Computed values

With GGA-PBE, we obtain for zinc-blende ZnSe in F-43m an atomic volume of 23.5 A^3/atom. As measured, it has a volume of 22.55 Å³/atom (diffraction).
With r²SCAN, we obtain for CoIrB2 in P-6m2 an atomic volume of 9.3 A^3/atom.